Experiment gives Zn3WN4 (Pmn21, 16 atoms per cell, synchrotron powder XRD) a unit cell volume of 198.4 Å³.
Experiment gives HoInAu2 (Fm-3m, Z = 4) a unit cell volume of 324.2 Å³.